Calculated properties

Within r2SCAN, LaCN2F in Cmcm (remark: without LO-TO splitting) is found to have a highest-frequency Γ mode without LO–TO splitting of 2121 cm^-1.
Within r2SCAN, AlKSeTe in I212121, orthorhombic (in the AgAlSeTe lattice) (remark: without LO-TO splitting) is found to have a highest-frequency Γ mode without LO–TO splitting of 408 cm^-1.
Within r2SCAN, AgNa2AsSe4 in I-4, tetragonal (in the Na2AgAsS4 lattice) (remark: without LO-TO splitting) is found to have a highest-frequency Γ mode without LO–TO splitting of 303 cm^-1.
RhBa2 in Fm-3m, cubic (in the Sr2Rh lattice) was studied in PET-OMat-S (machine-learned potential) (remark: without LO-TO splitting), where its highest-frequency Γ mode without LO–TO splitting equals 95 cm^-1.
Within PET-OMAD-S (machine-learned potential), ScCaSb in I4/mmm, tetragonal (remark: without LO-TO splitting) is found to have a highest-frequency Γ mode without LO–TO splitting of 224 cm^-1.
BaRu2O6 in Pbam was studied in r2SCAN (remark: without LO-TO splitting), where its highest-frequency Γ mode without LO–TO splitting equals 696 cm^-1.
ordered Ge0.5Si0.5As in Pm, monoclinic was studied in r2SCAN (remark: without LO-TO splitting), where its highest-frequency Γ mode without LO–TO splitting equals 511 cm^-1.
ordered AlP0.5Sb0.5 in Cm, monoclinic was studied in PBEsol (remark: without LO-TO splitting), where its highest-frequency Γ mode without LO–TO splitting equals 417 cm^-1.
W2Na2O7 in C2, monoclinic was studied in r2SCANh (remark: without LO-TO splitting), where its highest-frequency Γ mode without LO–TO splitting equals 911 cm^-1.
Within SOGGA, Ru3ScC in Pm-3m, cubic (remark: without LO-TO splitting) is found to have a highest-frequency Γ mode without LO–TO splitting of 576 cm^-1.
Within SevenNet-l3i5 (machine-learned potential), VGe2 in P6222, hexagonal (in the TiGe2 lattice) (remark: without LO-TO splitting) is found to have a highest-frequency Γ mode without LO–TO splitting of 233 cm^-1.
Bi4Hf5 in I4/m, tetragonal was studied in PBEsol (remark: without LO-TO splitting), where its highest-frequency Γ mode without LO–TO splitting equals 151 cm^-1.
AlGaTeO6 in P42nm, tetragonal was studied in r2SCAN (remark: without LO-TO splitting), where its highest-frequency Γ mode without LO–TO splitting equals 815 cm^-1.
Within r2SCAN, ordered Sn0.2Si0.3Ge0.5 in R3m, rhombohedral (remark: without LO-TO splitting) is found to have a highest-frequency Γ mode without LO–TO splitting of 394 cm^-1.
Mo2Si2C in P63/mmc, hexagonal was studied in PET-OMAD-S (machine-learned potential) (remark: without LO-TO splitting), where its highest-frequency Γ mode without LO–TO splitting equals 635 cm^-1.
RbBSe3 in P21/c was studied in r2SCAN+rVV10 (remark: without LO-TO splitting), where its highest-frequency Γ mode without LO–TO splitting equals 666 cm^-1.
TiTaAuC in R3m was studied in PET-MAD-S 1.6 (machine-learned potential) (remark: without LO-TO splitting), where its highest-frequency Γ mode without LO–TO splitting equals 640 cm^-1.
Within SevenNet-l3i5 (machine-learned potential), PbCdCu2S2Se2 in Fmm2, orthorhombic (in the Cu2CdVS2Se2 lattice) (remark: without LO-TO splitting) is found to have a highest-frequency Γ mode without LO–TO splitting of 330 cm^-1.
Within r2SCAN+rVV10, Tl6TeS2 in P31m, trigonal (remark: without LO-TO splitting) is found to have a highest-frequency Γ mode without LO–TO splitting of 183 cm^-1.
Within LDA, Sn in C2/m (remark: without LO-TO splitting) is found to have a highest-frequency Γ mode without LO–TO splitting of 206 cm^-1. Measurements on Sn (β-Sn, I41/amd) find a highest zone-centre phonon of 126.6 cm⁻¹ (Γ5 mode, zero-pressure value of fit to pressure data, Raman spectroscopy).
Within PBEsol, KHBrI in Pm (remark: without LO-TO splitting) is found to have a highest-frequency Γ mode without LO–TO splitting of 1460 cm^-1.
AlCuAg2 in Imm2, orthorhombic was studied in PBEsol (remark: without LO-TO splitting), where its highest-frequency Γ mode without LO–TO splitting equals 253 cm^-1.
Within MACE-MPA-0 (machine-learned potential), IrCrTa2 in P4/mmm, tetragonal (P = 4 GPa) (remark: without LO-TO splitting) is found to have a highest-frequency Γ mode without LO–TO splitting of 203 cm^-1.
Within r2SCAN+D3(BJ), LiIrS2 in R-3m (remark: without LO-TO splitting) is found to have a highest-frequency Γ mode without LO–TO splitting of 348 cm^-1.
pyrophanite (TiMnO3) was studied in PBEsol+U (remark: without LO-TO splitting), where its highest-frequency Γ mode without LO–TO splitting equals 669 cm^-1. In experiments on TiMnO3 (R-3), the highest zone-centre phonon is 684 cm⁻¹ (ilmenite, ceramic, 300 K, Raman spectroscopy).
Within r2SCAN+D3(BJ), ZrS3 in P21/m (+1.5% uniaxial strain along [010]) (remark: without LO-TO splitting) is found to have a highest-frequency Γ mode without LO–TO splitting of 541 cm^-1. When unstrained ZrS3 (P21/m) is measured, the highest zone-centre phonon is 529 cm⁻¹ (298 K, Ag mode, Raman).
Co2FeAl in Fm-3m was studied in r2SCAN (remark: without LO-TO splitting), where its highest-frequency Γ mode without LO–TO splitting equals 362 cm^-1.
Within PBEsol, Co2CsP2 in I4/mmm, tetragonal (uniaxial strain ∥ [001]: +0.8%) (remark: without LO-TO splitting) is found to have a highest-frequency Γ mode without LO–TO splitting of 400 cm^-1.
marcasite-type RuSb2 was studied in r2SCAN (remark: without LO-TO splitting), where its highest-frequency Γ mode without LO–TO splitting equals 243 cm^-1.
Within GFN1-xTB (tight binding), ordered InAs0.8Sb0.2 in R3m, rhombohedral (remark: without LO-TO splitting) is found to have a highest-frequency Γ mode without LO–TO splitting of 233 cm^-1.
zinc-blende AlAs in F-43m, cubic was studied in PBEsol (remark: without LO-TO splitting), where its highest-frequency Γ mode without LO–TO splitting equals 353 cm^-1. Experimentally, it has a highest zone-centre phonon of 363 cm⁻¹ (zinc blende, Raman).
Within r2SCAN+U+rVV10, Rb2MnCl4 in I4/mmm (remark: without LO-TO splitting) is found to have a highest-frequency Γ mode without LO–TO splitting of 263 cm^-1.